Computed values

Formula	Space group	System	observed	Functional	Remark	Result
tetragonal Ba4BiOSb	I4mm, tetragonal	Te_Sb, 1 out of 5	-	r²SCAN	-	cell length a 5.254 Å; c 18.88 Å; avg. dopant–NN distance (9 neighbors) 3.725 Å; per-atom volume change ΔV/V_0 -0.388 %
TaCrGaC	P-6m2	W substituting for Ta, 1 in 8	-	r²SCAN	-	cell length a 3.014 Å; c 13.15 Å; avg. dopant–NN distance (3 neighbors) 2.160 Å; per-atom volume change ΔV/V_0 -0.565 %
trigonal CCuNb2S2	P3m1, trigonal	pressure: 7.5 GPa	-	r²SCAN	-	cell length a 3.308 Å; c 8.914 Å; ρ_calc 6.396 g/cm3; average nearest-neighbor distance 2.196 Å; min. C–1NN distance 2.203 Å; longest C bond length in the first coordination shell 2.222 Å
trigonal GaIn5P3Sb3	P3m1, trigonal	-	-	r²SCAN	-	cell length a 4.351 Å; c 21.44 Å
rhombohedral Hf4N7Ti3	R3m, rhombohedral	O_N (site 7 of 7), 14.3% O doping	-	r²SCAN	-	cell length a 3.123 Å; c 53.52 Å; avg. dopant–NN distance (6 neighbors) 2.265 Å; per-atom volume change ΔV/V_0 0.230 %
tetragonal AsCu5Sn	P4/mmm, tetragonal	P_As, 1 out of 4	-	r²SCAN	-	cell length a 4.019 Å; c 6.235 Å; avg. dopant–NN distance (8 neighbors) 2.349 Å; per-atom volume change ΔV/V_0 -1.238 %
Au2Ag2Ga	P4/mbm	-2% uniaxial strain along [110]	-	r²SCAN	-	cell length a 6.674 Å; c 4.163 Å; ρ_calc 12.17 g/cm3; average nearest-neighbor distance 2.640 Å; min. Au–1NN distance 2.531 Å; longest Au bond length in the first coordination shell 2.908 Å
rhombohedral InNaSe2	R-3m, rhombohedral	-	a = 3.972, c = 20.89 Å (CsCl2I type)	LAK	-	cell length a 4.049 Å; c 20.852 Å
orthorhombic BiF6NS2	Cmmm, orthorhombic	-	-	HSE06+D3	doubtful: two programs disagree under rev-vdW-DF2	cell length a 7.647 Å; cell length b 7.762 Å
tetragonal XeF4 (xenon tetrafluoride)	I4/m, tetragonal	-	XeF4 (solid, P21/c): density = 4.04 g/cm³ (298 K)	HSE06+D3	-	cell length a 5.590 Å; ρ_calc 4.033 g/cm3; average nearest-neighbor distance 1.949 Å; min. F–1NN distance 1.949 Å; longest F bond length in the first coordination shell 1.949 Å
tetragonal MgC2 (magnesium acetylide)	P42/mnm, tetragonal	(001) biaxial strain, ε = +1%	unstrained MgC2 (P42/mnm): a = 3.934, c = 5.021 Å (powder, diffraction); unstrained MgC2 (tetragonal, P42/mnm): density = 2.07 g/cm³	r²SCAN	-	cell length a 3.976 Å; c 4.901 Å; ρ_calc 2.072 g/cm3; average nearest-neighbor distance 1.561 Å; min. C–1NN distance 1.247 Å; longest C bond length in the first coordination shell 1.247 Å
monoclinic Cu2GeO4	C2/c, monoclinic	Ag_Cu, 1 out of 8	-	r²SCAN	-	cell length a 7.924 Å; cell length b 7.926 Å; c 6.313 Å; avg. dopant–NN distance (4 neighbors) 2.112 Å; per-atom volume change ΔV/V_0 2.982 %
tetragonal Cs2PdSe8	I41/acd, tetragonal	-	-	PBE+D3	-	cell length a 14.927 Å; c 12.866 Å
AlB2-type lutetium diboride	-	-	a = 3.246, c = 3.704 Å (hexagonal)	HSE06	-	cell length a 3.231 Å; c 3.734 Å
orthorhombic AsBaCu	Cmcm, orthorhombic	-	-	r²SCAN	-	cell length a 4.341 Å; cell length b 7.517 Å; c 9.238 Å; ρ_calc 6.077 g/cm3; average nearest-neighbor distance 2.806 Å; mean separation ⟨d⟩ between copper and its 3 closest neighbors 2.506 Å
orthorhombic TiWZr	Imma, orthorhombic	-	-	r²SCAN	-	cell length a 5.210 Å; cell length b 5.671 Å; c 7.559 Å; ρ_calc 9.604 g/cm3; average nearest-neighbor distance 2.804 Å
tetragonal CLaSi2W2	P4/mmm, tetragonal	Bi_Si, 1 out of 8	-	r²SCAN	-	cell length a 4.251 Å; c 5.599 Å; avg. dopant–NN distance (5 neighbors) 2.799 Å; per-atom volume change ΔV/V_0 3.023 %
Si4Ge3Sn	Pmm2	+3% biaxial strain in the (010) plane	-	r²SCAN	-	cell length a 4.122 Å; cell length b 7.926 Å; c 5.824 Å; ρ_calc 3.918 g/cm3; average nearest-neighbor distance 2.449 Å; min. Sn–1NN distance 2.595 Å
In3GaAl4As8	Pm	Si substituting for As (site 6 of 8), 1 in 16	-	r²SCAN	-	cell length a 8.256 Å; cell length b 4.117 Å; c 12.39 Å; avg. dopant–NN distance (4 neighbors) 2.448 Å; per-atom volume change ΔV/V_0 0.178 %
tetragonal AgAlHg2Te4	I-42m, tetragonal	-	-	HSE06	-	cell length a 6.474 Å; c 12.61 Å; ρ_calc 6.577 g/cm3; average nearest-neighbor distance 2.709 Å; min. Hg–1NN distance 2.838 Å; longest Hg bond length in the first coordination shell 2.838 Å
monoclinic RbHS (rubidium hydrosulfide)	P21/m, monoclinic	(010) biaxial strain, ε = -1.5%	-	r²SCAN	-	cell length a 4.518 Å; cell length b 5.211 Å; c 6.795 Å; ρ_calc 2.511 g/cm3; average nearest-neighbor distance 1.918 Å; min. S–1NN distance 1.344 Å
Li2GeO3	Cmc21	-	a = 9.634, b = 5.481, c = 4.843 Å (diffraction, on the paper's own axes)	revPBE	-	cell length a 9.805 Å; cell length b 5.603 Å; c 4.987 Å
tetragonal Mn2B (dimanganese boride)	I4/mcm, tetragonal	-	a = 5.15, c = 4.21 Å (CuAl2 type (C16))	PBEsol	-	cell length a 5.011 Å; c 4.061 Å
trigonal CMo3N3Nb	P3m1, trigonal	(0001) biaxial strain, ε = +1.6%	-	r²SCAN	-	cell length a 2.941 Å; c 11.35 Å; ρ_calc 8.495 g/cm3; average nearest-neighbor distance 2.179 Å; min. Nb–1NN distance 2.248 Å; longest Nb bond length in the first coordination shell 2.257 Å